First-principles data

Formula, Symmetry, experiment, Functional, Remark, Heat of formation [eV per atom]
SrPd2Ge2, I4/mmm, -, r2SCAN+rVV10, -, -0.7
Ti2FeRhSb2, R3m, -, DFT (r2SCAN), -, -0.6
Rb2Te2, P-62m, -, r2SCAN+rVV10, -, -1.0
TiMoGe, R3m, -, MACE-MPA-0 (machine-learned potential), doubtful: it relaxed to a cell whose proportions differ from the given one's by over 8%, -0.1
AuIBr2Cl2, P-1, -, rev-vdW-DF2, -, -0.2
Er2CdGe2, P4/mbm, -, DFT (r2SCAN), -, -0.8
vacancy-ordered double perovskite Cs2SnBr6, -, -, SCAN, doubtful: it includes the strain energy of another functional's geometry, -1.5
Cu2B3PS4, I-4m2, -, DFT-PBE, -, -0.3
KFe2Se3, Cmcm, -, DFT (r2SCAN), -, -0.8
Nb3Mo3SnSi, R3, -, r2SCAN+rVV10, -, -0.3
TbPo, Fm-3m, -, DFT (r2SCAN), -, -1.2
LiMg3CoO5, R3m, -, r2SCAN+rVV10, -, -2.4
Cs4Pu3O12, C2/m, -, DFT (r2SCAN), -, -2.4
K2CrF4, I4/mmm, -, r2SCAN+U, -, -2.9
HfFe2P, I4/mmm, -, DFT (r2SCAN), -, -0.1
WPt3Te8, Imm2, -, rev-vdW-DF2, -, 0.0
EuAgBi, P63/mmc, -, r2SCAN+rVV10, -, -0.7
marcasite-type FeSe2, Pnnm, "formation enthalpy -108.7 kJ/mol, or -0.3755 eV/atom (powder, 298.15 K, assessed thermochemical data)", DFT (r2SCAN), -, -0.3
NaZnNb3O9, Cc, -, PBE0, -, -2.5
AcPdAs, P63/mmc, -, DFT (r2SCAN), -, -1.4
Na5V2F9, Cm, -, r2SCAN+U, -, -2.9
SmCo2B2, I4/mmm, -, DFT (r2SCAN), -, -0.5
BaPtSb, P-6m2, -, r2SCAN+rVV10, -, -1.1
NaAgMoF6, P-31c, -, r2SCAN+U, -, -2.5